Simulation summary

| Formula | Symmetry | Case | experiment | Method | Remark | Result |
|---|---|---|---|---|---|---|
| WC-type ZrTe (10-10) deposited on tetragonal CaMoO4 (001) | - | - | - | r²SCAN+rVV10 | - | minimum atom–atom distance between film and substrate 3.31 Å; interface dipole potential step ΔV -0.20 eV |
| Sc3Pd4Ge4 | Immm | - | - | DFT (r2SCAN) | - | V_zz(Pd) -4.23 ×10²¹ V/m²; EFG asymmetry parameter η at the Pd site 0.00; size of the Pd NMR quadrupolar coupling C_Q 67.4 MHz; highest pure quadrupole resonance frequency of palladium 20.2 MHz |
| B6 Ta1 Zr2 | P6/mmm, #191 | - | - | DFT (r2SCAN) | - | number of electrons in occupied 4d states per Zr atom 3.0; DOS-weighted average of E − E_F over occupied Zr 4d states -4.36 eV; number of electrons in occupied 5d states per Ta atom 3.8; DOS-weighted average of E − E_F over occupied Ta 5d states -4.40 eV; number of electrons in occupied 2p states per B atom 2.5; DOS-weighted average of E − E_F over occupied B 2p states -5.67 eV |
| Mn1 N2 Ti1 | I41/amd, #141 | - | - | DFT (r2SCAN) | - | manganese site moment 3.45 μ_B; titanium site moment -0.15 μ_B; nitrogen site moment 0.05 μ_B |
| Ba1 Se3 V1 | P21/m, #11 | - | - | r²SCAN+rVV10 | - | valence-band effective DOS at room temperature 9.9e+20 per cm³; E(VB) − E(VB−1) in the spin channel of the valence-band maximum 0.00 eV; magnitude of the VBM offset between spin channels 0.13 eV |
| Ge1 Rh1 V2 | P21/m, #11 | - | - | r²SCAN + SOC | - | magnetic anisotropy energy density 0.19 MJ/m³; MCA energy 0.032 meV per magnetic atom; magnetic polarization J (spin only) 0.10 T |
| NaRa2ReO6 | Fm-3m | - | - | DFT (PBEsol) | - | arithmetic mean of the Voigt and Reuss shear moduli 48.50 GPa; isotropic Young's modulus in the Voigt–Reuss–Hill (VRH) scheme 123.2 GPa; C11 156.6 GPa; C12 55.42 GPa; C44 47.15 GPa |
| Ba1 Cs1 F6 Zn1 | Imma, #74 | - | - | hybrid DFT (HSE06) | - | computed smallest direct gap 1.65 eV |
| monoclinic SrSiO3 (100)/orthorhombic Ba2ZnSb2 (010) interface, coincidence cell 2 | - | - | - | r²SCAN+rVV10 with HSE06 band edges | - | valence band offset of the film with respect to the substrate -4.95 eV; conduction band offset of the film with respect to the substrate 0.894 eV |
| Sn3GeO8 | Immm | N on O's site, site 4h at 0 0.2 0.5 | - | hybrid DFT (HSE06) | - | trap level E_t − E_v (+3/+2) 0.29 eV; trap depth E_c − E_t (+3/+2) 2.60 eV; trap level E_t − E_v (0/−1) 2.24 eV; trap depth E_c − E_t (0/−1) 0.66 eV |
| Mo5 Pt1 | Cmmm, #65 | with the lattice vectors of V5Pt | - | DFT (PBEsol) | without LO-TO splitting | top zone-centre optical mode 321 cm^-1 |
| Mg1 Pt2 Si1 | I4/mmm, #139 | - | - | PET-OMat-S (machine-learned potential) | without LO-TO splitting | top zone-centre optical mode 319 cm^-1 |
| Fd-3m TiW(100) [bcc (100)] on Pbam Y4C5(010) | - | - | - | r²SCAN+rVV10 | - | work of interfacial separation 3.83 J m⁻²; minimum atom–atom distance between film and substrate 1.98 Å; V_CPD 1.01 eV |
| Al1 La3 Mg1 S7 | P63, #173 | - | - | DFT (r2SCAN) | - | nearest-neighbour bond length d(Al–S) 2.22 Å; nearest-neighbour bond length d(Mg–S) 2.57 Å; nearest-neighbour bond length d(La–S) 2.87 Å |
| Ac2 Ir1 Li1 O6 | R-3, #148 | - | - | DFT (r2SCAN) | - | E above hull 0.0 meV/atom; cohesive energy of the solid 5.87 eV/atom; mass density 9.80 g cm⁻³; formation energy per atom including spin-orbit coupling -2.591 eV/atom |
| ScFeP | P-62m | - | - | DFT (r2SCAN) | - | net magnetic moment μ 0.16 Bohr magnetons per atom |
| Sr2La2Fe8Ge3Si5 | P4mm | - | - | DFT (r2SCAN) | - | net magnetic moment μ 0.00 Bohr magnetons per atom |
| Ni13 Zn3 | Amm2, #38 | (011) facet | - | DFT (r2SCAN) | - | surface energy per unit area 2.05 J m⁻² |
| Fe6NiGe6 | Immm | - | - | DFT (r2SCAN) | - | mean Bader effective charge Q_B of Fe 0.18 e; mean Bader effective charge Q_B of Ni 0.13 e; mean Bader effective charge Q_B of Ge -0.20 e |
| CdZn2Te3 | Cmc21 | - | - | hybrid DFT (HSE06) | - | computed band-gap energy 1.93 eV |
| Si2N2O | Cmc21 | Al on Si's site next to C on N's site | - | DFT (r2SCAN) | the host may rearrange around Al_Si–C_N(+2) | trap level E_t − E_v (+2/0) 0.15 eV |
| Al1 O1 Sc3 | Cmcm, #63 | - | - | DFT (r2SCAN) | - | V_zz(Al) 3.33 ×10²¹ V/m²; EFG asymmetry parameter η at the Al site 0.36; size of the Al NMR quadrupolar coupling C_Q 11.8 MHz; highest pure quadrupole resonance frequency of aluminum 3.46 MHz; V_zz(O) 0.88 ×10²¹ V/m²; EFG asymmetry parameter η at the O site 0.49 |
| La5 Mg1 Zn4 | P4/mmm, #123 | - | - | DFT (r2SCAN) | - | unscreened Drude plasma frequency ħω_p 3.55 eV; lowest principal unscreened plasma frequency 2.90 eV; lowest plasmon excitation energy 11.56 eV; negative of the ratio of the real to the imaginary part of the permittivity at 633 nm 0.24; solar absorptivity of the opaque material 37 %; light transmittance τ_v of a 10 nm layer 22 % |
| Au3 Cu2 Pd8 | P2/m, #10 | - | - | DFT (r2SCAN) | - | reflectivity at 450 nm 57 %; reflectivity at 550 nm 60 %; reflectivity at 633 nm 63 %; reflectivity at 650 nm 64 % |
| 4H-SiC with an amorphous Y0.8Al0.2O1.5 overlayer | - | - | - | r²SCAN with hybrid band edges | a learned potential made the glass; this method failed a lab check: barrier for electrons | conduction band offset of the insulator with respect to the semiconductor 0.211 eV |
| Ba4In2O | I41/amd | (112) surface | - | DFT (r2SCAN) | - | surface energy per unit area 0.46 J m⁻² |
| Br2 Cl1 V1 | Cmcm, #63 | - | - | r²SCAN+U+rVV10 | - | m_e* along a 5.7 m₀; electron effective mass along b 6.8 m₀; m_e* along c 15 m₀ |
| amorphous W68Al14B12Zr6 | - | - | - | DFT (r2SCAN) | a learned potential made the glass; this method failed its lab check | κ_total(600 K) 9.14 W/m·K |
| Gd1 O8 P2 V1 | C2, #5 | - | - | r²SCAN+U | - | hole effective mass perpendicular to the bc plane 10 m₀; effective mass of holes in the b direction 22 m₀ |
| Co1 Ga3 | P42/mnm, #136 | - | - | HSEsol | - | net magnetic moment μ 0.00 Bohr magnetons per atom |
| Mg5 Pd1 Zn2 | Fmmm, #69 | neutral magnesium vacancy (6-fold site), 32-atom supercell | - | hybrid DFT (HSE06) | - | DOS within ~0.4 eV of E_F 0.295 states/eV per atom |
| bütschliite K2Ca(CO3)2 | - | - | bulk modulus = 48.8 GPa (single crystal, 298 K, single-crystal synchrotron XRD in helium to 6 GPa) | r²SCAN0 | - | bulk modulus B 55 GPa |